DFT results

r2SCAN+rVV10 predicts that PbGe2S3 (P21/c) has a static dielectric constant ε0 of 24.

r²SCAN predicts that YSeF (I4/m) has a density of 4.57 g/cc, an energy relative to competing phases of 104 meV per atom and an E_coh per atom of 5.62 eV/atom.

r²SCAN gives HfCo2B2 (No. 70) an E_form of -0.4 eV/atom.

r²SCAN gives Ca3BN4 (No. 123) a calculated energy gap of 0.0 eV.

PBEsol gives Cd(IO3)2 (No. 4) a net magnetization of 0.0 μB/atom.

HSE06 predicts that RbAlH2 (Cmcm) has an E_form of -0.2 eV/atom.

HSE06 predicts that KBaGeP2 (No. 69) has a calculated minimum direct band gap of 1.07 eV.

r²SCAN predicts that rock-salt ZrN (Fm-3m) (-2.25% biaxial strain in the (001) plane) has a N(E) within ~0.2 eV of EF of 0.311 states/eV per atom, a Fermi velocity averaged over the Fermi surface of 10.58 10⁵ m/s, a direction-averaged ωp of 9.188 eV, a free-carrier plasma energy in the ab plane of 9.307 eV, an intraband plasma energy for polarisation parallel to the c axis of 8.944 eV and a directionally averaged resistivity–mean free path product of 6.492 10⁻¹⁶ Ω m². In the lab, ZrN (Fm-3m) shows a plasma energy of 7.35 eV (film, 295 K, Drude-Lorentz fit to published optical spectra) and a plasma energy of 8.07 eV (film, 295 K, Drude-Lorentz fit to published optical spectra).

PBEsol gives α-MoB2 (on the lattice of NbB2) a bulk modulus B0 of 256 GPa. As measured, MoB2 (P6/mmm) has a bulk modulus of 317 GPa (powder, synchrotron XRD in a diamond anvil cell to 32.1 GPa).

PBEsol predicts that B1 BaSe has a bulk modulus B0 of 40 GPa. In experiments on BaSe (Fm-3m), the bulk modulus is 36 GPa (NaCl type, mean cation polyhedral modulus, equals crystal's by symmetry).

r²SCAN gives Li2MgPd (No. 225) an E_form of -0.3 eV/atom.

r2SCAN+rVV10 gives α-PbO (No. 129) a density of 9.34 g/cc, an energy relative to competing phases of -197 meV per atom and an E_coh per atom of 4.25 eV/atom. Experimentally, it has a density of 9.3 g/cm³ (litharge (tetragonal)) and a cohesive energy of 3.4214 eV per atom (red, 0 K).

r²SCAN predicts that Na4Al3Ti3O12Cl (No. 218) has an E_form of -2.9 eV/atom.

r²SCAN predicts that La2ThTi2N6 (No. 139) (no spin) has a calculated minimum direct band gap of 0.77 eV.

r²SCAN gives MgFeO(AsO4) (No. 15) a density of 4.13 g/cc, an energy relative to competing phases of 48 meV per atom and an E_coh per atom of 4.82 eV/atom.

r²SCAN predicts that CrRh2O6 (No. 136) has a cell volume per atom of 10 Å³/atom.

r²SCAN predicts that AgCuFe2Te4 (No. 23) has a density of 6.09 g/cc and an E_coh per atom of 3.27 eV/atom.

r²SCAN gives elpasolite (K2NaAlF6) a cell volume per atom of 13 Å³/atom. Measurements on it find a volume of 13.36 Å³/atom (diffraction).

r2SCAN+rVV10 gives AgScSe2 (No. 227) a net magnetization of 0.0 μB/atom.

PBEsol gives B2 MgAg a N(E) within ~0.2 eV of EF of 0.280 states/eV per atom, a Fermi velocity averaged over the Fermi surface of 12.72 10⁵ m/s, a GH of 31.95 GPa, a Young's modulus (Voigt–Reuss–Hill average) of 83.64 GPa, an elastic modulus C11 of 91.04 GPa and an elastic modulus C12 of 63.86 GPa. Experimentally, MgAg (Pm-3m) has a C11 of 83.8 GPa (single crystal, 300 K, ultrasonic pulse-echo) and a C12 of 56 GPa (B2, single crystal, 298 K).

r2SCAN+rVV10 predicts that RbSrBi (No. 62) has a density of 4.90 g/cc, an energy relative to competing phases of -49 meV per atom and an E_coh per atom of 2.66 eV/atom.

HSE06 gives RbTlSb2Te4 (No. 166) a calculated minimum direct band gap of 0.82 eV and a density of 6.08 g/cc.

r2SCAN+U predicts that Cr2ZrO8 (P-3m1) has a net magnetization of 0.0 μB/atom.

revTPSS predicts that orthorhombic TlI has an E_form of -0.7 eV/atom. Measurements on TlI (Cmcm) find a formation enthalpy of -123.9 kJ/mol, or -0.6421 eV/atom (298 K).

r²SCAN gives Ru3Ge3As4 (No. 229) an E_form of -0.2 eV/atom.

HSE06 gives LiNdS2 (R-3m) (remark: 4f levels left out) a calculated minimum direct band gap of 3.39 eV.

r²SCAN gives TaCo2 (No. 227) (no spin) a density of 13.42 g/cc, an E_coh per atom of 5.85 eV/atom and a Fermi-level density of states of 1.74 per eV per atom. Experiment gives TaCo2 (α, MgZn2 type, P63/mmc) a density of 12.73 g/cm³ (X-ray density, X-ray diffraction).

r2SCAN+rVV10 predicts that PuOF2 (No. 36) has a highest magnetic moment on any atom of 3.53 Bohr magnetons and a saturation magnetisation μ_0M_s of 0.00 T.

PBEsol predicts that KVF3 (Pm-3m) (on the lattice of KMgF3) (remark: without LO-TO splitting) has a highest optical phonon frequency at Γ of 583 1/cm.

PBEsol+DMFT at 600 K gives PbFe2O4 (No. 40) (double counting: following, kelvin: 600) a relative DMFT spectral weight of the magnetic ions at the poorer gap edge (taken as 0 for no gap or a gap set by a wide band) of 42 %.

r2SCAN+U predicts that TlNiCl3 (Pm-3m) has a density of 5.40 g/cc and an energy relative to competing phases of 43 meV per atom.

PET-MAD-S 1.6 (machine-learned potential) predicts that Pd2AuAgSn (No. 156) has a GH of 18.47 GPa, a Young's modulus (Voigt–Reuss–Hill average) of 52.42 GPa, an elastic modulus C11 of 136.6 GPa, an elastic modulus C12 of 109.3 GPa, an elastic modulus C13 of 74.07 GPa and an elastic modulus C33 of 186.0 GPa.